| compound | space group | method | result | experiment |
|---|---|---|---|---|
| La3AsTe2 | P-3m1 | r²SCAN+rVV10 | energy above the convex hull 8 meV atom⁻¹; crystal binding energy relative to isolated atoms 5.34 eV per atom; DOS at the Fermi level 0.50 per eV per atom; unrenormalised electronic heat capacity coefficient 7.02 mJ/(mol K²); ρ 6.41 g/cm³; ΔE_f with SOC -1.875 eV per atom | - |
| Mg4Au2Ga3 | P-1 | r2SCAN | energy above the convex hull 82 meV atom⁻¹; crystal binding energy relative to isolated atoms 2.75 eV per atom; DOS at the Fermi level 0.28 per eV per atom; unrenormalised electronic heat capacity coefficient 5.85 mJ/(mol K²); ρ 6.83 g/cm³; ΔE_f with SOC -0.301 eV per atom | - |
| Zr2N | P4_2/mnm | r2SCAN | energy above the convex hull 0.0 meV atom⁻¹; crystal binding energy relative to isolated atoms 6.77 eV per atom; DOS at the Fermi level 0.44 per eV per atom; unrenormalised electronic heat capacity coefficient 3.09 mJ/(mol K²); ρ 6.74 g/cm³ | - |
| SrCuZn2Ga | Imm2 | r2SCAN | energy above the convex hull 67 meV atom⁻¹; crystal binding energy relative to isolated atoms 2.56 eV per atom; DOS at the Fermi level 0.48 per eV per atom; unrenormalised electronic heat capacity coefficient 5.60 mJ/(mol K²); ρ 6.02 g/cm³ | - |
| LuRu3B2 | P6/mmm | r2SCAN | energy above the convex hull 35 meV atom⁻¹; crystal binding energy relative to isolated atoms 6.44 eV per atom; DOS at the Fermi level 0.59 per eV per atom; unrenormalised electronic heat capacity coefficient 8.34 mJ/(mol K²); ρ 10.77 g/cm³ | Sommerfeld coefficient 15.18 mJ/(mol K²) (from the normal state's specific heat, on a polycrystal) |
| Cu3Te4 | C2/m | r2SCAN | energy above the convex hull 72 meV atom⁻¹; crystal binding energy relative to isolated atoms 2.97 eV per atom; DOS at the Fermi level 0.52 per eV per atom; unrenormalised electronic heat capacity coefficient 8.54 mJ/(mol K²); ρ 6.44 g/cm³; ΔE_f with SOC -0.005 eV per atom | - |
| Ba6Mg7 | R-3m | r2SCAN | energy above the convex hull 56 meV atom⁻¹; crystal binding energy relative to isolated atoms 1.88 eV per atom; DOS at the Fermi level 0.93 per eV per atom; unrenormalised electronic heat capacity coefficient 28.5 mJ/(mol K²); ρ 3.25 g/cm³ | - |
| NiV2Se5 | Cmcm | r²SCAN+rVV10 | energy above the convex hull 72 meV atom⁻¹; crystal binding energy relative to isolated atoms 4.23 eV per atom; DOS at the Fermi level 0.22 per eV per atom; unrenormalised electronic heat capacity coefficient 4.24 mJ/(mol K²); ρ 5.70 g/cm³ | - |
| Y2AuIn | Fm-3m | r2SCAN | energy above the convex hull 70 meV atom⁻¹; crystal binding energy relative to isolated atoms 4.24 eV per atom; DOS at the Fermi level 0.51 per eV per atom; unrenormalised electronic heat capacity coefficient 4.76 mJ/(mol K²); ρ 8.13 g/cm³; ΔE_f with SOC -0.736 eV per atom | - |
| Sr2Al2Br | R-3m | r²SCAN+rVV10 | energy above the convex hull 0.0 meV atom⁻¹; crystal binding energy relative to isolated atoms 3.52 eV per atom; DOS at the Fermi level 0.34 per eV per atom; unrenormalised electronic heat capacity coefficient 4.05 mJ/(mol K²); ρ 3.44 g/cm³ | - |
| TiV6Cr2 | C2/m | r2SCAN | energy above the convex hull 45 meV atom⁻¹; crystal binding energy relative to isolated atoms 4.37 eV per atom; DOS at the Fermi level 1.23 per eV per atom; unrenormalised electronic heat capacity coefficient 26.19 mJ/(mol K²); ρ 6.34 g/cm³ | - |
| UFeB4 | Pbam | r2SCAN | energy above the convex hull 0.0 meV atom⁻¹; crystal binding energy relative to isolated atoms 6.31 eV per atom; DOS at the Fermi level 0.52 per eV per atom; unrenormalised electronic heat capacity coefficient 7.44 mJ/(mol K²); ρ 9.75 g/cm³; ΔE_f with SOC -0.520 eV per atom | - |
| Pd8GeBi2 | Immm | r2SCAN | energy above the convex hull 50 meV atom⁻¹; crystal binding energy relative to isolated atoms 4.02 eV per atom; DOS at the Fermi level 0.40 per eV per atom; unrenormalised electronic heat capacity coefficient 10.4 mJ/(mol K²); ρ 11.81 g/cm³; ΔE_f with SOC -0.231 eV per atom | - |
| Y3Zr2TaN6 | C2/m | r2SCAN | energy above the convex hull 45 meV atom⁻¹; crystal binding energy relative to isolated atoms 6.86 eV per atom; DOS at the Fermi level 0.27 per eV per atom; unrenormalised electronic heat capacity coefficient 7.6 mJ/(mol K²); ρ 7.73 g/cm³; ΔE_f with SOC -1.825 eV per atom | - |
| MnPd8Ge2 | Cm | r2SCAN | energy above the convex hull 58 meV atom⁻¹; crystal binding energy relative to isolated atoms 4.37 eV per atom; DOS at the Fermi level 0.41 per eV per atom; unrenormalised electronic heat capacity coefficient 10.6 mJ/(mol K²); ρ 10.4 g/cm³ | - |
| U3CrSb5 | P6_3/mcm | r2SCAN | energy above the convex hull 0.0 meV atom⁻¹; crystal binding energy relative to isolated atoms 4.19 eV per atom; DOS at the Fermi level 0.70 per eV per atom; unrenormalised electronic heat capacity coefficient 14.94 mJ/(mol K²); ρ 9.92 g/cm³; ΔE_f with SOC -0.563 eV per atom | - |
| Ba4Rh3NbO12 | R-3m | r2SCAN | energy above the convex hull 0.0 meV atom⁻¹; crystal binding energy relative to isolated atoms 5.54 eV per atom; DOS at the Fermi level 0.08 per eV per atom; unrenormalised electronic heat capacity coefficient 4.0 mJ/(mol K²); ρ 6.95 g/cm³ | - |
| ZrSnTe | P4/nmm | r2SCAN | energy above the convex hull 0.0 meV atom⁻¹; crystal binding energy relative to isolated atoms 4.52 eV per atom; DOS at the Fermi level 0.22 per eV per atom; unrenormalised electronic heat capacity coefficient 1.56 mJ/(mol K²); ρ 7.61 g/cm³; ΔE_f with SOC -0.777 eV per atom | density 7.826 g/cm³ (tetragonal, calculated from X-ray cell) |
| LiPuBe2H8 | P-3 | r2SCAN | energy above the convex hull 10 meV atom⁻¹; crystal binding energy relative to isolated atoms 2.92 eV per atom; DOS at the Fermi level 0.05 per eV per atom; unrenormalised electronic heat capacity coefficient 1.3 mJ/(mol K²); ρ 4.21 g/cm³; ΔE_f with SOC -0.311 eV per atom | - |
| Sc3IrPd2 | Cmmm | r2SCAN | energy above the convex hull 8 meV atom⁻¹; crystal binding energy relative to isolated atoms 5.56 eV per atom; DOS at the Fermi level 0.55 per eV per atom; unrenormalised electronic heat capacity coefficient 7.74 mJ/(mol K²); ρ 8.57 g/cm³; ΔE_f with SOC -0.979 eV per atom | - |
| La3PtAg | C2/m | r2SCAN | energy above the convex hull 63 meV atom⁻¹; crystal binding energy relative to isolated atoms 4.67 eV per atom; DOS at the Fermi level 0.79 per eV per atom; unrenormalised electronic heat capacity coefficient 9.30 mJ/(mol K²); ρ 8.02 g/cm³; ΔE_f with SOC -0.588 eV per atom | - |
| La2Y2O | P4/mmm | r²SCAN+rVV10 | energy above the convex hull 49 meV atom⁻¹; crystal binding energy relative to isolated atoms 5.26 eV per atom; DOS at the Fermi level 0.72 per eV per atom; unrenormalised electronic heat capacity coefficient 8.55 mJ/(mol K²); ρ 5.91 g/cm³ | - |
| Pt12CuIn3 | P4/mmm | r2SCAN | energy above the convex hull 18 meV atom⁻¹; crystal binding energy relative to isolated atoms 5.30 eV per atom; DOS at the Fermi level 0.96 per eV per atom; unrenormalised electronic heat capacity coefficient 36.3 mJ/(mol K²); ρ 18.12 g/cm³; ΔE_f with SOC -0.312 eV per atom | - |
| MgAu2In | Fm-3m | r2SCAN | energy above the convex hull 40 meV atom⁻¹; crystal binding energy relative to isolated atoms 3.15 eV per atom; DOS at the Fermi level 0.25 per eV per atom; unrenormalised electronic heat capacity coefficient 2.40 mJ/(mol K²); ρ 11.86 g/cm³; ΔE_f with SOC -0.412 eV per atom | - |